Values from experiment

Experiment gives Pa (body-centred tetragonal, I4/mmm, 2 atoms per cell, 293 K) a cell volume V of 50.03 Å³.
Experiments find that NbCl3O (P-421m, 20 atoms per cell, diffraction) has a cell volume V of 468.7 Å³.